DFT results

B2 CoSi by PBEsol+DMFT → Sommerfeld parameter γ 6.510 mJ/(mol K²) [experiment: CoSi (P213): Sommerfeld coefficient = 1 mJ/(mol K²) (at a low temperature, from the heat capacity, on a single crystal)]
BiCeOS2 (No. 129) by r2SCAN+rVV10 → E_hull 6 meV atom⁻¹, atomization energy per atom 5.13 eV atom⁻¹, density of states at the Fermi level 0.73 per eV per atom, γ_band 8.65 mJ/(mol K²), crystal density 6.57 g cm⁻³, energy of formation including the spin-orbit interaction -1.914 eV atom⁻¹
a-Te77Ge18Ga5 by r2SCAN+rVV10 (remark: a learned potential made the glass) → lattice vibrational entropy at 300 K 5.80 k_B per atom, zero-point energy (ZPE) 19.4 meV atom⁻¹
BiCa2Rh2 (No. 15) by r²SCAN → E_hull 65 meV atom⁻¹, atomization energy per atom 4.07 eV atom⁻¹, density of states at the Fermi level 0.31 per eV per atom, γ_band 3.65 mJ/(mol K²), crystal density 7.24 g cm⁻³, energy of formation including the spin-orbit interaction -0.573 eV atom⁻¹
NbFe2Pt (P4/mmm) by r²SCAN → E_hull 159 meV atom⁻¹, atomization energy per atom 5.56 eV atom⁻¹, density of states at the Fermi level 0.48 per eV per atom, γ_band 4.52 mJ/(mol K²), crystal density 11.97 g cm⁻³, energy of formation including the spin-orbit interaction -0.197 eV atom⁻¹
ClRb (No. 194) by r²SCAN → entropy at 298.15 K 94.12 J/(mol K) [experiment: ClRb (Fm-3m): standard entropy = 95.9 J/(mol K) (298.15 K, evaluated compilation)]
AgC4Zr6 (No. 63) by r²SCAN → E_hull 32 meV atom⁻¹, atomization energy per atom 6.91 eV atom⁻¹, density of states at the Fermi level 0.38 per eV per atom, γ_band 9.9 mJ/(mol K²), crystal density 6.86 g cm⁻³
Pt12Sn3Zr (No. 123) by r²SCAN → E_hull 0.0 meV atom⁻¹, atomization energy per atom 5.81 eV atom⁻¹, density of states at the Fermi level 0.26 per eV per atom, γ_band 9.8 mJ/(mol K²), crystal density 17.75 g cm⁻³, energy of formation including the spin-orbit interaction -0.539 eV atom⁻¹
InRbS2 (No. 140) by r2SCAN+rVV10 → constant-volume heat capacity at 50 K 36.4 J/(mol K), constant-volume heat capacity at 100 K 64.4 J/(mol K), constant-volume heat capacity at 200 K 86.8 J/(mol K), constant-volume heat capacity at 298 K 93.2 J/(mol K), constant-volume heat capacity at 600 K 98.0 J/(mol K), constant-volume heat capacity at 1000 K 99.2 J/(mol K)
CoCu3Nb4Ta4Ti4 (No. 215) by PBEsol+DMFT → Sommerfeld parameter γ 51.10 mJ/(mol K²)
B2O4Sr (No. 60) by r²SCAN → S_vib(50 K) 9.1 J/(mol K), S_vib(100 K) 32.9 J/(mol K), S_vib(200 K) 79.1 J/(mol K), S_vib(298 K) 116.2 J/(mol K), S_vib(600 K) 203.7 J/(mol K), S_vib(1000 K) 281.4 J/(mol K)
PtSi2Y2 (No. 12) by r²SCAN → E_hull 15 meV atom⁻¹, atomization energy per atom 5.77 eV atom⁻¹, density of states at the Fermi level 0.49 per eV per atom, γ_band 5.75 mJ/(mol K²), crystal density 7.13 g cm⁻³, energy of formation including the spin-orbit interaction -1.116 eV atom⁻¹
CaRuZn (Imma) by PBEsol+DMFT → Sommerfeld parameter γ 4.470 mJ/(mol K²)
Pt5Zn (No. 65) by r²SCAN → E_hull 0.0 meV atom⁻¹, atomization energy per atom 5.25 eV atom⁻¹, density of states at the Fermi level 0.78 per eV per atom, γ_band 11.04 mJ/(mol K²), crystal density 19.28 g cm⁻³, energy of formation including the spin-orbit interaction -0.246 eV atom⁻¹
Nb5Si3 (I4/mcm), at 4 GPa by PBEsol+DMFT → Sommerfeld parameter γ 7.952 mJ/(mol K²)
GeRh2SiSr (No. 129) by PBEsol+DMFT → Sommerfeld parameter γ 5.875 mJ/(mol K²)
GaV3 (No. 194) by PBEsol+DMFT → Sommerfeld parameter γ 20.680 mJ/(mol K²) [experiment: GaV3 (A15, Pm-3n): Sommerfeld coefficient = 96 mJ/(mol K²)]
MoS8Ti2Zr (No. 10), ε_[100] = -2.25%, uniaxial by PBEsol+DMFT → Sommerfeld parameter γ 16.57 mJ/(mol K²)
HfN4TiZr2 (No. 5) by PBEsol+DMFT → Sommerfeld parameter γ 8.200 mJ/(mol K²)
MnRuZn2 (No. 123) by r²SCAN → E_hull 0.0 meV atom⁻¹, atomization energy per atom 3.29 eV atom⁻¹, density of states at the Fermi level 0.27 per eV per atom, γ_band 2.56 mJ/(mol K²), crystal density 8.71 g cm⁻³
Al4CuPtSr2 (No. 38) by r²SCAN → E_hull 8 meV atom⁻¹, atomization energy per atom 4.04 eV atom⁻¹, density of states at the Fermi level 0.46 per eV per atom, γ_band 8.56 mJ/(mol K²), crystal density 5.12 g cm⁻³, energy of formation including the spin-orbit interaction -0.596 eV atom⁻¹
CaGe3Mg4 (No. 123) by r²SCAN → E_hull 37 meV atom⁻¹, atomization energy per atom 2.99 eV atom⁻¹, density of states at the Fermi level 0.17 per eV per atom, γ_band 3.20 mJ/(mol K²), crystal density 3.37 g cm⁻³
LaNiZn (No. 62) by r²SCAN → E_hull 5 meV atom⁻¹, atomization energy per atom 3.71 eV atom⁻¹, density of states at the Fermi level 0.69 per eV per atom, γ_band 4.86 mJ/(mol K²), crystal density 7.48 g cm⁻³
Sc4Ag3Ga (P4/mmm) by r²SCAN → E_hull 19 meV atom⁻¹, atomization energy per atom 3.81 eV atom⁻¹, density of states at the Fermi level 0.69 per eV per atom, γ_band 13.04 mJ/(mol K²), crystal density 6.06 g cm⁻³